DFT results

Formula; Space group; Theory; Average volume per atom [Å^3/atom]; experiment
Ba2Cu2AlF11; P32; r²SCAN; 13.6; -
Li2WO4; R-3; r2SCAN+rVV10; 13.3; volume 13.61 Å³/atom (diffraction)